DFT results

ScAuAl2 (Cmcm) | DFT-r2SCAN | DOS at the Fermi level (SOC included) 0.32 per eV per atom
Sc4MnGa3 (R-3m) | DFT-r2SCAN | average spin moment per Mn atom including induced moments 2.86 μ_B
monolayer GeSe on Al(100) | r2SCAN+rVV10 with HSE06 band edges (remark: this method failed a lab check: a barrier's change between two contacts, against spectra) | n-type Schottky barrier height 0.784 eV | p-type Schottky barrier height 1.086 eV
NbO(AsO4) (P4/n), O vacancy, site 2c at 0.25 0.25 0.73 | DFT-HSE06 (remark: further charges may be stable) | (+/2+) defect level above the top of the valence band 3.72 eV | (+/2+) defect level below the bottom of the conduction band 1.12 eV
MnCoGe₂ (P2₁) | DFT-r2SCAN | V/N 13.0 Å³/atom
Gd₂Ru₂In (Immm) | DFT-r2SCAN | modulus of rigidity 33 GPa | Young's modulus 91 GPa
YInTe₂ (Amm2) | DFT-HSE06 | calculated direct gap E_g^dir 0.41 eV | calculated E_gap with SO coupling 0.24 eV | calculated direct band gap with SOC 0.27 eV
Sr₂Cu₁₂Zn₅ (R-3m) | DFT-r2SCAN | N(E_F) 0.38 per eV per atom
C2/c GdNbO4(110) on I4/mmm Ca4P2O(001) | r2SCAN+rVV10 with HSE06 band edges (remark: 4f levels left out) | valence band discontinuity ΔE_v (positive if higher in GdNbO₄) -3.79 eV | conduction band discontinuity ΔE_c (positive if higher in GdNbO₄) -0.637 eV
La₂AsTe (P4/mmm) | DFT-PBEsol | lowest optical phonon frequency at Γ (imaginary shown as negative) 62.67 cm⁻¹
lithium orthoniobate (P2/c), tungsten atom occupying a niobium lattice site | DFT-HSE06 | (0/+) defect level above the top of the valence band 4.21 eV | (0/+) defect level below the bottom of the conduction band 1.27 eV
BaVO₃ (Cm) | r2SCAN+U | magnetisation μ_0M 0.17 T
dicopper tin trisulfide (Imm2) | DFT-r2SCAN | B_0 74 GPa
NiP₂O₇ (P2₁) | r2SCAN+U | elastic constant C44 82.0 GPa | elastic constant C55 48.7 GPa | elastic constant C66 77.3 GPa | elastic constant C15 -19.6 GPa | elastic constant C25 -29.1 GPa | elastic constant C35 -12.7 GPa
MgVO2 (C2/m) | WC+U | largest local magnetic moment (spin contribution) 2.360 μ_B
2H-cuprous chromite | r2SCAN+U, at 300 K with vibrations | mean atomic volume at room temperature including lattice vibrations from r2SCAN with a Hubbard U correction 11.03 Å³/atom [experiment: volume = 10.92 Å³/atom (diffraction)]